DFT results

Q: What does r2SCAN meta-GGA give for anti-rutile Ti2N?
A: The lowest ω_opt(Γ) (< 0 if imaginary) is 77.52 1/cm, the average linear thermal expansion coefficient at 300 K is 5.643 10⁻⁶/K, the macroscopic Grüneisen parameter at 300 K is 1.383, the heat capacity at 300 K under constant pressure is 59.07 J/(mol K) and the entropy at 298.15 K is 51.99 J/(mol K).

Q: What does r2SCAN meta-GGA give for InAlPAs (P2221)?
A: The lowest ω_opt(Γ) (< 0 if imaginary) is 62.84 1/cm, the average linear thermal expansion coefficient at 300 K is 4.194 10⁻⁶/K, the macroscopic Grüneisen parameter at 300 K is 0.599, the heat capacity at 300 K under constant pressure is 89.24 J/(mol K) and the entropy at 298.15 K is 116.80 J/(mol K).

Q: What does r2SCAN meta-GGA give for Bi2SrO6 (No. 162)?
A: The lowest ω_opt(Γ) (< 0 if imaginary) is 83.37 1/cm, the average linear thermal expansion coefficient at 300 K is 6.613 10⁻⁶/K, the macroscopic Grüneisen parameter at 300 K is 0.706, the heat capacity at 300 K under constant pressure is 180.99 J/(mol K) and the entropy at 298.15 K is 212.85 J/(mol K).

Q: What does r2SCAN meta-GGA give for ordered Ge0.25Si0.75 (No. 10)?
A: The lowest ω_opt(Γ) (< 0 if imaginary) is 85.61 1/cm, the average linear thermal expansion coefficient at 300 K is 3.851 10⁻⁶/K, the macroscopic Grüneisen parameter at 300 K is 0.635, the heat capacity at 300 K under constant pressure is 20.64 J/(mol K) and the entropy at 298.15 K is 21.22 J/(mol K).

Task: estimate the PET-OMAD-S (machine-learned potential) result for Ni2ScP2 (No. 164).
Answer: lowest ω_opt(Γ) (< 0 if imaginary) 132.4 1/cm, average linear thermal expansion coefficient at 300 K 5.211 10⁻⁶/K, macroscopic Grüneisen parameter at 300 K 0.827, heat capacity at 300 K under constant pressure 109.30 J/(mol K) and entropy at 298.15 K 123.25 J/(mol K)

Q: What does r2SCAN meta-GGA give for PtHfSi (No. 62)?
A: The lowest ω_opt(Γ) (< 0 if imaginary) is 74.47 1/cm, the average linear thermal expansion coefficient at 300 K is 7.802 10⁻⁶/K, the macroscopic Grüneisen parameter at 300 K is 2.066, the heat capacity at 300 K under constant pressure is 69.06 J/(mol K) and the entropy at 298.15 K is 94.65 J/(mol K).

Task: estimate the GGA-PBEsol result for trigonal BaSi2 (P-3m1) (at 0.5 GPa).
Answer: lowest ω_opt(Γ) (< 0 if imaginary) 147.1 1/cm, average linear thermal expansion coefficient at 300 K 10.03 10⁻⁶/K, linear thermal expansivity normal to the c-axis at 300 K 11.89 10⁻⁶/K, linear thermal expansion coefficient parallel to the c axis at 300 K 6.311 10⁻⁶/K, macroscopic Grüneisen parameter at 300 K 1.127 and heat capacity at 300 K under constant pressure 69.54 J/(mol K)
Measurements on BaSi2 (Pnma) at ambient pressure find a linear thermal expansion coefficient of 8.4 10⁻⁶/K (300 to 1373 K) and a linear thermal expansion coefficient of 8.2 10⁻⁶/K (293 to 923 K).

Q: What does GGA-PBEsol give for LiNbO3-type MgSiO3?
A: The lowest ω_opt(Γ) (< 0 if imaginary) is 271.8 1/cm, the average high-frequency dielectric constant is 3.352, the average linear thermal expansion coefficient at 300 K is 5.622 10⁻⁶/K, the macroscopic Grüneisen parameter at 300 K is 1.213, the heat capacity at 300 K under constant pressure is 81.95 J/(mol K) and the entropy at 298.15 K is 55.95 J/(mol K).
In experiments on MgSiO3 (I), the standard entropy is 67.77 J/(mol K) (298.15 K). In experiments on MgSiO3 (Pbca), the electronic permittivity is 2.76 (along a, 60 K, polarised infrared reflectance). In experiments on MgSiO3 (orthoenstatite, Pbca), the linear thermal expansion coefficient is 12 10⁻⁶/K (mean up to 1000 C, approximate). In experiments on MgSiO3 (orthorhombic), the Grüneisen parameter is 0.926 (298 K, from measured expansion, bulk modulus and heat capacity). In experiments on MgSiO3 (phase not stated), the heat capacity is 19.55 cal/(mol K).